At the DFT-LDA level, Zn2SSe (P-4m2) shows an atomic volume of 20.1 A^3/atom. According to r2SCAN meta-GGA, Bi₂ILuO₄ (P4/mmm, #123) has an atomic volume of 18.3 A^3/atom. Measurements on it find a volume of 17.89 Å³/atom (diffraction). According to DFT (PBE), CdSbTeY (P3m1, #156) has an atomic volume of 33.1 A^3/atom. At the r2SCAN+rVV10 level, Bi₄La₂Ni (P4̄m2, #115) shows an atomic volume of 29.2 A^3/atom. According to r2SCAN meta-GGA, Ag₂S₄SiSr (I4̄2m, #121) has an atomic volume of 22.0 A^3/atom. According to r2SCAN+U, Fe₃O₁₂V₅ (P1, #1) has an atomic volume of 10.1 A^3/atom. At the DFT (PBE) level, BrFe₂Y₂ (P6̄m2, #187) shows an atomic volume of 22.1 A^3/atom. At the DFT (PBE) level, BaLi₂Mg₂ (I4/mmm, #139) shows an atomic volume of 30.8 A^3/atom.